[HSE06] HfScNO2 [I2_12_12_1], -1% biaxial strain in the (001) plane: lattice parameter a = 5.306 Å, lattice parameter b = 5.614 Å, c-axis length = 8.058 Å, calculated density = 7.457 g cm⁻³, average nearest-neighbor distance = 2.051 Å, shortest Hf–neighbor distance in the first coordination shell = 2.022 Å
[HSEsol] NiCo2, (001) surface slab, about 10 Å thick ({100} on the underlying cubic axes), with Rh for the outermost Co: magnetic moment per atom = 1.4 μB per atom
[r²SCAN] monoclinic nickel diphosphide [C2/c], at 300 K: phonon frequency below which 50% of the heat is carried = 91 cm^-1, phonon frequency below which 90% of the heat is carried = 195 cm^-1
[LDA] (110) InIr2W surface [P4/mmm], 4.0 Å film: density of states N(E) averaged over approximately EF ± 0.2 eV = 0.879 states/eV per atom
[r²SCAN+U] AlFeLa2O6 [R-3]: electric field gradient Vzz at La = 7.10 ×10²¹ V/m², (Vxx − Vyy)/Vzz at the La site = 0.00, magnitude of CQ(La) = 35.4 MHz, highest ν_NQR(La) = 7.58 MHz, electric field gradient Vzz at Fe = 0.76 ×10²¹ V/m², (Vxx − Vyy)/Vzz at the Fe site = 0.02
[r²SCAN] BaB2HfO6 [R-3], +1% uniaxial strain along [11-20] (remark: without LO-TO splitting): maximum zone-center phonon frequency (no LO-TO splitting) = 1261 cm^-1
[r²SCAN+rVV10 shifted to the HSE06 gap] AlNS2Cl6 [P21/m]: direct absorption onset at α = 1 μm⁻¹ = 2.84 eV, calculated blueshift of the absorption onset from the bandgap = 0.01 eV, direct absorption onset at α = 10 μm⁻¹ = 2.90 eV, 589 nm absorption coefficient due to k-conserving transitions = 0.00 per μm, ideal PCE at 0.5 μm absorber thickness (direct transitions only) = 6.5 %
[MS2] GaAl5SbAs5 [P3m1]: mean atomic volume = 24 A^3/atom
[r²SCAN] CrGa16Sr7Te16Se16 [P2] (remark: the magnetic order is undecided): highest magnetic moment on any atom = 3.68 μ_B, volume magnetization μ0M = 0.03 T, FM stabilisation energy against the most favourable competing order = 0.0 meV per magnetic atom
[r²SCAN] TaCr3Cu2S8 [Pmna]: me* = 0.63 mₑ
[HSE06] CuInSnS4 [Imma]: calculated Eg (direct) = 1.50 eV, calculated band-gap energy (incl. SOC) = 1.31 eV, calculated Eg^dir (with SOC) = 1.49 eV; vs lab value: CuInSnS4 (I-4): band gap = 1.4 eV (nanostructure, UV-vis absorption); CuInSnS4 (alloy, Fd-3m): band gap = 1.52 eV (UV-vis-NIR spectroscopy)
[r²SCAN] HoLaTl2O6 [Pc]: E_f = -2.2 eV/atom
[DD-RSH-CAM] Ga3AlSb4 [P-43m], Mg on Al's site: E(0/-1) - E_VBM = 0.02 eV, E_CBM - E(0/-1) = 1.07 eV
[r²SCAN] Np3MgNa4N8 [R-3m]: atomisation energy per atom = 4.56 eV/atom, calculated density = 7.04 g cm⁻³, formation enthalpy with spin-orbit coupling = -1.021 eV/atom
[r²SCAN] Y3Zn3Ge2 [Cmcm]: ħω_p (intraband, unscreened) = 2.79 eV, minimum Drude plasma frequency over polarization directions = 2.21 eV, lowest plasmon frequency = 14.24 eV, solar-weighted absorptance of an optically thick sample = 50 %, luminous transmittance T_lum for a 10 nm thin film = 29 %, spectral width of the indefinite-permittivity range = 0.00 eV
[r²SCAN] SnCr3Na3S8 [R-3m]: magnitude of the Cr spin magnetic moment with spin-orbit coupling = 2.77 μ_B
[r²SCAN] Ag5MgCa4 [P4/mmm]: shear elastic modulus = 18.5 GPa, elastic modulus = 48.7 GPa, Poisson ratio = 0.32, calculated density = 5.09 g cm⁻³, bulk modulus = 44.2 GPa, universal anisotropy index A^U = 0.32
[r²SCAN+U] Sr2Fe2O5 [Fmmm]: E_f = -2.4 eV/atom; vs lab value: Sr2Fe2O5 (Ima2): formation enthalpy = -509.6 kcal/mol (298 K)
[r²SCAN] orthorhombic calcium metatantalate: calculated density = 7.41 g cm⁻³, E_compound − E_competing phases = -29 meV atom⁻¹, atomisation energy per atom = 7.18 eV/atom
[r²SCAN] InTlRh2Li4 [P-4m2]: density of states at the Fermi level = 0.34 per eV per atom
[HSE06] Li2Si2O5·10H2O [Cc]: calculated Eg (direct) = 3.98 eV
[r²SCAN] Ti24S25 [C2]: B0 = 138 GPa
[r²SCAN+U] HoMnO3 (holmium manganite) [Pnma]: average Ho vibrational frequency ωav = 132 cm^-1, average Mn vibrational frequency ωav = 293 cm^-1, average O vibrational frequency ωav = 422 cm^-1
[r²SCAN] AlAu3Mn2 [Cmmm]: magnetic moment per atom = 0.0 μB per atom